DFT results

Formula & Symmetry & System & Functional & Result & experiment \\
\hline
Ca2SnGeSe4 & P2/m & - & r2SCAN+rVV10 & Se 4p electron count per atom (filled states) 4.9; Se 4p-band center vs. VBM (occupied states) -2.82 eV & - \\
tetragonal YZr$_4$Ru$_5$ & P4/mmm & - & r²SCAN & elastic modulus c$_{11}$ 333 GPa; elastic modulus c$_{12}$ 93.8 GPa; elastic modulus c$_{13}$ 92.1 GPa; elastic modulus c$_{33}$ 319 GPa; elastic modulus c$_{44}$ 62.3 GPa; elastic modulus c$_{66}$ 64.6 GPa & - \\
tetragonal PtAlSi & P4/nmm & - & SevenNet-0 (machine-learned potential) & incompressibility 150 GPa & - \\
monoclinic Fe$_8$Al$_2$Si & C2/m & (001) slab, 10.6 Å slab & HSE & calculated energy band gap 0.00 eV & - \\
tetragonal Mg$_5$In$_4$Al & P4/mmm & - & r²SCAN & L* (CIELAB colour) 91; a* -4; CIELAB b* -5; CIELAB chroma 7 & - \\
Mg12RhIn3 & P4/mmm & - & PET-OMAD-S (machine-learned potential) & formation energy per atom -0.13 eV per atom & - \\
tetragonal W$_4$Mn & I4/m & - & r²SCAN & magnitude of the spin contribution to the tungsten magnetic moment in the presence of SOC 0.18 Bohr magnetons; magnitude of the spin contribution to the manganese magnetic moment in the presence of SOC 3.02 Bohr magnetons & - \\
tetragonal HfNbZn$_6$ & P4/mmm & - & r²SCAN & EFG V$_{zz}$ (Hf) 3.10 ×10²¹ V/m²; (V$_{xx}$ − V$_{yy}$)/V$_{zz}$ at the Hf site 0.00; absolute value of eQV_zz/h at the hafnium nucleus 253 MHz; highest pure quadrupole resonance frequency of hafnium 54.1 MHz; EFG V$_{zz}$ (Nb) -2.33 ×10²¹ V/m²; (V$_{xx}$ − V$_{yy}$)/V$_{zz}$ at the Nb site 0.00 & - \\
monoclinic Ba$_5$SiO$_4$Br$_6$ & C2/c & (110) slab, outermost layer half a plane of Br, subsurface Br and Ba, from the bulk band edges & HSE & conduction band minimum below the vacuum level 0.89 eV & - \\
Cd5Se3Te2 & Imm2 & - & AM05 & calculated smallest direct gap 0.415 eV & CdSe0.6Te0.4 (hexagonal, P63mc): band gap 1.55 eV (film, optical absorption) \\
WSi$_2$ contact on Si (001), with segregated Sb & - & - & r²SCAN & interfacial energy 1.71 J/m^2 & - \\
BaNiH6 & R-3m & - & r2SCAN + spin-orbit coupling & r2SCAN gap with SOC 2.62 eV & - \\
LaBS3 & P21/m & - & r²SCAN & electron effective mass for density of states calculations 2.1 m0; conduction band effective density of states N$_c$ at 300 K 7.4e+19 per cm³; gap to the next-higher conduction band 0.78 eV; hole effective mass m$_h$* 0.64 m0; valence band DOS mass 1.2 m0; N$_v$ at 300 K 3.4e+19 per cm³ & - \\
V4InAlC2 & P-6m2 & at 3 GPa & r²SCAN & DOS near E$_F$ (about ±0.2 eV) 0.600 states/eV per atom & - \\
Pb2ZnO3 & Immm & - & BEEF-vdW & minimum optical phonon frequency ω$_{min}$ at the Γ point (imaginary modes negative) -120.3 1/cm & - \\
Co3Pt2 & P-3m1 & - & PBEsol+DMFT & maximum long-time d-shell magnetic moment in the paramagnetic phase 1.194 Bohr magnetons; maximum instantaneous local moment of a d shell 1.760 Bohr magnetons; mass enhancement m*/m 2.433 & - \\